DFT results

Au1 Co1 Te2 (space group R-3m, No. 166); DFT (r2SCAN); real part of the dielectric constant at a wavelength of 633 nm: 12; imaginary permittivity ε″ at 633 nm: 15
Au8 Ba1 Pd4 (space group I4/mmm, No. 139); DFT (r2SCAN); imaginary dielectric function ε2 (interband only) at 3 eV: 11; imaginary dielectric function ε2 (interband only) at 5 eV: 5.4
Ca1 Hf7 O15 (space group P1, No. 1); a hybrid's calculation of manganese's light (HSE06 ΔSCF on r2SCAN+U's structure, scaled to measurement); Eem(Mn²⁺): 2.122 eV
C12H8CdN4O2 (space group P2_1/c, No. 14); r2SCAN+rVV10; valence-band separation Ev1 − Ev2: 0.00 eV
Ag6 F12 Ta1 (space group R-3, No. 148); DFT (r2SCAN); slope of ln(magnetic moment) vs. ln(volume): -0.01; B: 44.8 GPa
Cr1 F5 Rb2 (space group Pnma, No. 62), T = 300 K; r2SCAN+U; phononic part of the thermal conductivity for heat flow along the crystallographic a axis: 0.77 W/m-K; κL along b: 1.4 W/m-K; phonon thermal conductivity parallel to c: 0.63 W/m-K
lead hexafluorozirconate (space group Fm-3m, No. 225); GW (G0W0@r2SCAN); computed direct band gap: 9.304 eV
Pb3 S2 Sn1 Te2 (space group Cm, No. 8); r2SCAN+rVV10; median optical excitation energy: 2.628 eV